PbLu2Se4 (Pnma) / r2SCAN+rVV10 / average Bader volume per Pb atom 24.9 Å3 / average Bader volume per Lu atom 14.5 Å3 / average Bader volume per Se atom 32.5 Å3
cubic Fe7Hf4Si6 (Im-3m, cubic) / DFT (r2SCAN) / magnetization 0.28 T / spin polarization of the density of states at the Fermi level -56 %
tetragonal Zn2Ni5Ge (I4/mmm, tetragonal) / DFT (r2SCAN) / 3d-projected local density of states at the Fermi level per eV per nickel atom 0.62 / 3d-projected local density of states at the Fermi level per eV per zinc atom 0.015 / 4s-projected local density of states at the Fermi level per eV per germanium atom 0.064 / 4p-projected local density of states at the Fermi level per eV per germanium atom 0.28
monoclinic CeLa2Br6 (C2/m, monoclinic) / r2SCAN+rVV10 / energy above the ground-state hull 81 meV atom⁻¹ / atomisation energy per atom 4.38 eV per atom / D_calc 5.00 g/cm^3
trigonal Sc4CNS2 (P-3m1, trigonal) / DFT (r2SCAN) / interband part of Im ε(ω) at a photon energy of 3 eV 6.9 / interband part of Im ε(ω) at a photon energy of 5 eV 7.0
monoclinic Pu2ScNa3Se6 (C2/m, monoclinic) / r2SCAN+rVV10 / nearest-neighbour bond length d(Sc–Se) 2.75 Å / nearest-neighbour bond length d(Pu–Se) 2.91 Å / nearest-neighbour bond length d(Na–Se) 2.96 Å
La2MoMnSi2C (Cm) / DFT (r2SCAN) / elastic constant C46 4.5 GPa
Mg3MoN4 (Pmn21), C on N's site, site 4b at 0.23 0.68 0.6 / r2SCAN with HSE06 band edges / unpaired-electron count n_unp at a net charge of +1 2 / unpaired-electron count n_unp at a net charge of 0 1 / unpaired-electron count n_unp at a net charge of -1 0.00
HfO2 (Pbca) / DFT (r2SCAN) / energy above the ground-state hull 10 meV atom⁻¹ / atomisation energy per atom 7.81 eV per atom / D_calc 10.09 g/cm^3 / heat of formation with spin-orbit effects included -3.787 eV per atom; vs measured: HfO2 (phase not stated): cohesive energy 7.815 eV per atom (heats of formation), density 10.01 g/cm³, formation enthalpy -1140 kJ/mol (298 K)
monoclinic Pd5Ni5Fe2 (C2/m, monoclinic) / r2SCAN + SOC / magnetocrystalline anisotropy constant 0.045 MJ/m³ / magnetocrystalline anisotropy (MCA) 0.0061 meV per magnetic atom / spin-only saturation magnetization μ₀M_s 0.90 T
zinc-blende gallium(III) arsenide / r2SCAN-L / ΔEf -0.41 eV per atom; vs measured: formation enthalpy -17 kcal/mol (298 K)
hcp scandium(10-10) surface, terminated by Sc over Sc / DFT (r2SCAN) / surface energy σ 1.37 J/m2
orthorhombic Ti2Ca3O7 (Cmc21, orthorhombic), Ni substitutional on Ti / r2SCAN with HSE06 band edges / ZPL of the conduction-band-to-defect transition (initial charge state 0) 2.08 eV / lattice relaxation energy for electron capture by the 0 charge state 1.00 eV / average phonon energy ⟨ħω⟩ for electron trapping at a defect of charge 0 79 meV / Huang–Rhys factor S (lower bound, electron capture, q = 0) 12.6 / PL band maximum ħω_max for radiative capture of a CBM electron in charge state 0 1.09 eV
Sr3Mn2VO9 (P2/c) / r2SCAN+U / compression modulus 155 GPa
tetragonal Co4Hf4Si7 (I4/mmm, tetragonal) / DFT (r2SCAN) (remark: metallic, and in good metals electrons carry most of the heat) / B/G ratio 1.49 / compressional wave velocity 6.34 km/s / shear sound velocity 3.77 km/s / mean sound velocity vm 4.17 km/s / Debye temperature (ΘD) 520 K / minimum lattice thermal conductivity κ_min 1.4 W/mK
orthorhombic boron nitride (Pbam, orthorhombic) / HSE06+D3 / calculated Eg^dir 7.89 eV / D_calc 3.51 g/cm^3 / E_compound − E_competing phases 87 meV atom⁻¹; vs measured: BN (hexagonal (layered), P63/mmc): smallest direct gap 6.42 eV (film, 300 K, photocurrent excitation spectroscopy); BN (phase not stated): density 2.3 g/cm³ (ceramic, 298 K)
tetragonal Al5Co4Ta(110) surface (P4/mmm, tetragonal), t_film = 6.0 Å / DFT (r2SCAN) / electronic density of states near the Fermi level (within about 0.2 eV) 0.824 states/eV per atom
orthorhombic Pb2CaF6 (Immm, orthorhombic) / N12 / hole effective mass (harmonic mean over directions) 3.287 mₑ
orthorhombic Cu2SiS3 (Imm2, orthorhombic), holes / HSE06 + SOC / thermopower at 900 K for a doping level of 1e+18 cm⁻³ 604 μV/K / thermopower at 900 K for a doping level of 1e+19 cm⁻³ 483 μV/K / thermopower at 900 K for a doping level of 1e+20 cm⁻³ 286 μV/K / thermopower at 900 K for a doping level of 1e+21 cm⁻³ 100 μV/K
triclinic WDyO4Br (P-1, triclinic) / DFT (r2SCAN) / elastic constant C45 1.9 GPa / elastic constant C46 2.7 GPa / elastic constant C56 3.3 GPa
hexagonal Mn3Ti2Ge (P63/mmc, hexagonal) / DFT (r2SCAN) / average Bader volume per Ti atom 11.4 Å3 / average Bader volume per Mn atom 14.6 Å3 / average Bader volume per Ge atom 18.3 Å3
Ca5Au2Sb (I4/mcm) / DFT (r2SCAN) / average Bader volume per Ca atom 17.1 Å3 / average Bader volume per Au atom 43.2 Å3 / average Bader volume per Sb atom 59.2 Å3
hexagonal cesium bromide (P63/mmc, hexagonal) / DFT (r2SCAN) / εs 5.0; vs measured: CsBr (CsCl structure, Pm-3m): static permittivity 6.68 (300 K)
chalcopyrite CuBS2, F substitutional on S, at the defect's most favorable μ limit / r2SCAN with HSE06 band edges / E_f(q = +1, EF = E_VBM) 0.70 eV / E_f(q = 0, EF = E_VBM) 2.44 eV / E_f(q = -1, EF = E_VBM) 4.62 eV